CoN (zinc blende, F-43m, Z = 4) by measurement -> volume of the conventional unit cell 78.4 Å³, or 9.80 Å³ per atom
TmCoO3 (Pnma, 20 atoms per cell, diffraction) by measurement -> volume of the conventional unit cell 202.5 Å³, or 10.13 Å³ per atom
InSm3C (cubic antiperovskite, Pm-3m, Z = 1) by measurement -> volume of the conventional unit cell 124.8 Å³, or 24.96 Å³ per atom
USbSe (ZrSiS type, P4/nmm, Z = 2) by measurement -> volume of the conventional unit cell 151.2 Å³, or 25.20 Å³ per atom
Fe2W (MgZn2 type, P63/mmc, 12 atoms per cell, X-ray diffraction) by measurement -> volume of the conventional unit cell 150.3 Å³, or 12.53 Å³ per atom
TmMn6Ge6 (P6/mmm, 13 atoms per cell) by measurement -> volume of the conventional unit cell 192 Å³, or 14.77 Å³ per atom
LiPb (B2, Pm-3m, 2 atoms per cell) by measurement -> volume of the conventional unit cell 45.16 Å³, or 22.58 Å³ per atom
ZnSe (P63mc, 4 atoms per cell, diffraction) by measurement -> volume of the conventional unit cell 89.58 Å³, or 22.39 Å³ per atom
Y5Fe2Te2 (Cmcm, Z = 4, diffraction) by measurement -> volume of the conventional unit cell 907.1 Å³, or 25.20 Å³ per atom
Pa (tetragonal (A26), I4/mmm, 2 atoms per cell) by measurement -> volume of the conventional unit cell 49.79 Å³, or 24.89 Å³ per atom
Y4Ir7Ge6 (U4Re7Si6 type, Im-3m, 34 atoms per cell) by measurement -> volume of the conventional unit cell 576.8 Å³, or 16.96 Å³ per atom
Pt3Tm (ordered Cu3Au type, Pm-3m, Z = 1) by measurement -> volume of the conventional unit cell 66.05 Å³, or 16.51 Å³ per atom
PrRu4P12 (skutterudite, Im-3, Z = 2) by measurement -> volume of the conventional unit cell 521.5 Å³, or 15.34 Å³ per atom
B6H9C2 (C2/c, 136 atoms per cell, 296 K, diffraction) by measurement -> volume of the conventional unit cell 1241 Å³, or 9.13 Å³ per atom
Na3PSe4 (I-43m, Z = 2, powder) by measurement -> volume of the conventional unit cell 390.5 Å³, or 24.41 Å³ per atom
BaNaP3H3N3O6 (C2/m, 68 atoms per cell, diffraction) by measurement -> volume of the conventional unit cell 801 Å³, or 11.78 Å³ per atom
TiOsP (ordered Fe2P type, P-62m, 9 atoms per cell) by measurement -> volume of the conventional unit cell 124 Å³, or 13.78 Å³ per atom
ZnSe (wurtzite, P63mc, Z = 2, 300 K) by measurement -> volume of the conventional unit cell 90.62 Å³, or 22.66 Å³ per atom
BaAg (Pnma, Z = 4, diffraction) by measurement -> volume of the conventional unit cell 286.9 Å³, or 35.86 Å³ per atom